Computed values

ErSeO3F (P21/c) was studied in r2SCAN meta-GGA, where its Fröhlich α (electrons) equals 4.21, its binding energy of the electron polaron equals 231 meV, its polaronic electron mass equals 5.1 m₀, its Fröhlich α (holes) equals 5.73 and its average LO phonon energy equals 52 meV.
LaY3Al2 (Pmc21) was studied in r2SCAN meta-GGA, where its bulk modulus equals 51 GPa.
chromium nickel silicide (CrNiSi) (Pnma) (up-up-down-down spin configuration) was studied in HSE06 hybrid DFT, where its magnetic moment per atom equals 0.00 μ_B/atom.
Within r2SCAN meta-GGA, lanthanum nickel sulfide (La4NiS7) (C2/m) is found to have a formation enthalpy of -2.07 eV atom⁻¹.
Within r²SCAN+U+rVV10, nickel manganese chloride (NiMnCl4) (P2/m) is found to have a mean local plus induced spin moment per Ni atom of 2 Bohr magnetons and a mean local plus induced spin moment per Mn atom of 5 Bohr magnetons.
The (010) face of strontium zirconium selenide (SrZrSe3) (Pnma) (thickness t = 5.9 Å) was studied in HSE06 hybrid DFT, where its mean nearest-neighbour distance equals 2.619 Å, its film thickness (nucleus to nucleus) equals 6.413 Å and its shortest interatomic distance equals 2.424 Å.
orthorhombic WP (under biaxial strain of +1% in the (010) plane) was studied in PET-OMat-S (machine-learned potential), where its V/N equals 14.8 Å3/atom. Experiment gives unstrained WP (Pnma) a volume of 14.39 Å³/atom (diffraction).
C8H16Br4S4Sn (Cmcm) was studied in r²SCAN+rVV10, where its n-type DOS effective mass equals 1.2 m₀, its CB effective density of states at 300 K equals 3.3e+19 cm^-3, its energy of the next conduction band above the lowest one equals 0.00 eV, its effective mass of holes equals 6.5 m₀, its valence-band density-of-states effective mass equals 8.0 m₀ and its effective density of states for holes at T = 300 K equals 5.7e+20 cm^-3.
Within r²SCAN with HSE06 band edges, Si on B's site in BN (F-43m) (in the growth that favours it most) (remark: further charges may be stable) is found to have a defect formation energy at mid-gap of 2.50 eV.
Na on Sb's site in NaBa4Sb3O12 (Im-3m) (in the growth that favours it most) was studied in r²SCAN with HSE06 band edges, where its defect formation energy at mid-gap equals 4.00 eV.
BaCe2MnS5 (I4/mcm) was studied in r2SCAN meta-GGA, where its avg. Bader charge (Ba) equals 1.53 e, its avg. Bader charge (Ce) equals 1.86 e, its avg. Bader charge (Mn) equals 1.17 e and its avg. Bader charge (S) equals -1.29 e.
intermetallic ScMgAl2 (Cmcm) was studied in r2SCAN meta-GGA, where its L* equals 81, its color coordinate a* equals 0.00, its CIELAB yellow-blue coordinate b* equals 1 and its CIELAB chroma C* equals 1.
Within r2SCAN meta-GGA, the (20-1) face of monoclinic AlGaO3 (Ga-terminated, with O beneath) is found to have a surface energy of 1.29 J m-2.
Within r²SCAN+rVV10, C11H10Br2O3 (P21) is found to have a V/N of 10.2 Å3/atom.
Zn2Ni2O5 (R-3m) was studied in r²SCAN+U, where its formation enthalpy equals -1.19 eV atom⁻¹.
intermetallic Ca8IrSn2 (C2/m) was studied in r2SCAN meta-GGA, where its electric field gradient (EFG) V_zz at tin nuclei equals -6.81 ×10²¹ V/m² and its η of the EFG at Sn equals 0.91.
Within r²SCAN with spin–orbit coupling, valence-band holes in Ba2ZnScB3O9 (P-1) (remark: The holes are so heavy that they may hop rather than move in bands, which the calculation assumes) is found to have a thermopower at 300 K for a doping level of 1e+18 cm⁻³ of 746 uV/K, a thermopower at 300 K for a doping level of 1e+19 cm⁻³ of 547 uV/K, a thermopower at 300 K for a doping level of 1e+20 cm⁻³ of 348 uV/K and a thermopower at 300 K for a doping level of 1e+21 cm⁻³ of 147 uV/K.
intermetallic Sc2MgPt4Al (P4/mmm) was studied in r2SCAN meta-GGA, where its 3d-projected electron count per Sc site in the occupied bands equals 1.9, its DOS-weighted average of E − E_F over occupied Sc 3d states equals -3.21 eV, its 5d-projected electron count per Pt site in the occupied bands equals 9.1, its DOS-weighted average of E − E_F over occupied Pt 5d states equals -3.85 eV, its 3p-projected electron count per Al site in the occupied bands equals 2.4 and its DOS-weighted average of E − E_F over occupied Al 3p states equals -4.07 eV.
intermetallic Pd6AuBi3 (C2/m) was studied in r2SCAN meta-GGA, where its unscreened Drude plasma energy equals 4.03 eV, its smallest eigenvalue of the unscreened plasma frequency tensor equals 3.61 eV, its plasmonic quality factor −ε_1/ε_2 at 633 nm equals 0.23, its α_s (opaque sample) equals 38 %, its visible transmittance T_vis at a film thickness of 10 nm equals 23 % and its width of the hyperbolic frequency range equals 0.00 eV.
The (0001) face of Na2Nb2P6O21 (P63/m) (terminated by a half layer of Na, with Nb beneath, from the bulk band edges) was studied in HSE06 hybrid DFT, where its VBM depth below vacuum equals 7.92 eV.
rosiaite (PbSb2O6) (at p = 7.5 GPa) was studied in r2SCAN meta-GGA, where its a equals 5.274 Å, its c-axis length equals 5.133 Å, its density equals 7.344 g/cm³, its mean nearest-neighbour distance equals 2.037 Å, its shortest Pb–neighbor distance in the first coordination shell equals 2.486 Å and its distance from Pb to its farthest first-shell neighbor equals 2.486 Å. When PbSb2O6 (hexagonal, P-31m) at ambient pressure is measured, a = 5.298, c = 5.375 Å (X-ray diffraction).
Within r²SCAN+rVV10, P-3m1 PtTe2 (0001)/Fm-3m CdO (100) is found to have a minimum distance across the interface d_min of 3.02 Å and an interface dipole potential of -0.15 eV.
intermetallic CoPt (Pmma) (at p = 20 GPa) was studied in DFT-LDA, where its DOS near E_F (about ±0.2 eV) equals 1.063 states/eV per atom, its Fermi-surface average of v_F equals 3.245 10⁵ m/s, its spin polarization around the Fermi energy equals -46.92 % and its maximum atom-resolved spin moment equals 1.682 Bohr magnetons. As measured, CoPt (P4/mmm) at ambient pressure has an ordered moment of 1.7 μB (powder, for Co, neutron diffraction).
Within r²SCAN+rVV10 shifted to the HSE06 gap, NH4H2PO3 (P21/c) is found to have a b-axis refractive index at 589 nm of 1.55, a refractive index at 589 nm for light polarized at 58° to a of 1.55 and an index of refraction at 589 nm for light polarized 27° from the c-axis of 1.59.
intermetallic TiPt9In2 (P4/mmm) was studied in r2SCAN meta-GGA, where its avg. Bader charge (Ti) equals 1.71 e, its avg. Bader charge (Pt) equals -0.44 e and its avg. Bader charge (In) equals 1.12 e.
magnesium platinum aluminum germanide (Mg4Pt2AlGe) (P-6m2) was studied in r2SCAN meta-GGA, where its bulk resistivity times mean free path along the axis where the product is largest equals 232 ×10⁻¹⁶ Ω m².
barium ruthenium germanide (BaRuGe2) (P21/m) was studied in r2SCAN meta-GGA, where its ratio of absorption cross-section to particle volume for a small sphere suspended in water at wavelengths of 400 to 700 nm equals 18 μm²/μm³ and its ratio of absorption cross-section to particle volume for a small sphere suspended in water at wavelengths of 700 to 1350 nm equals 6.9 μm²/μm³.
Gd_Na in Na8CsB21O36 (I-4) (8g site at (0.17, 0.21, 0.26)) was studied in DD-RSH-CAM (remark: further charges may be stable; 4f levels left out), where its (2+/+) level relative to the valence band maximum equals 7.27 eV, its (2+/+) level's depth below the conduction band minimum equals 2.38 eV, its (+/0) level relative to the valence band maximum equals 8.14 eV and its (+/0) level's depth below the conduction band minimum equals 1.51 eV.
copper tin oxide (CuSnO2) (P63/mmc) was studied in DFT (PBEsol), where its lowest q = 0 optical phonon frequency ν_opt (minus sign if imaginary) equals 15.99 cm-1.
Si on Ga's site in FeGa3 (P42/mnm) (site 8j at 0.34 0.34 0.26) was studied in r²SCAN with HSE06 band edges, where its (+/0) level relative to the valence band maximum equals 0.87 eV and its (+/0) level's depth below the conduction band minimum equals 0.10 eV.
Ruddlesden-Popper Ti3Ca4O10 was studied in r2SCAN meta-GGA, where its n-type DOS effective mass equals 1.6 m₀, its CB effective density of states at 300 K equals 4.9e+19 cm^-3, its energy of the next conduction band above the lowest one equals 0.00 eV, its effective mass of holes equals 6.4 m₀, its valence-band density-of-states effective mass equals 14 m₀ and its effective density of states for holes at T = 300 K equals 1.3e+21 cm^-3.
Within r2SCAN meta-GGA, Sr4SnBi (P4/mmm) is found to have a total spin mag. moment incl. SO coupling of 0.87 μB per formula unit.